Computed values

Crystal & Space group & Case & lab value & Functional & Volume [Å3/atom] \\
\hline
C7H4NiO2S7 & C2/c & at 2 GPa & C7H4NiO2S7 (C2/c) at ambient pressure: volume = 15.38 Å³/atom (diffraction) & r²SCAN+D3(BJ) & 13.4 \\
rhombohedral In$_6$BP$_4$As$_3$ & R3m & - & - & DFT-PBEsol & 24.5 \\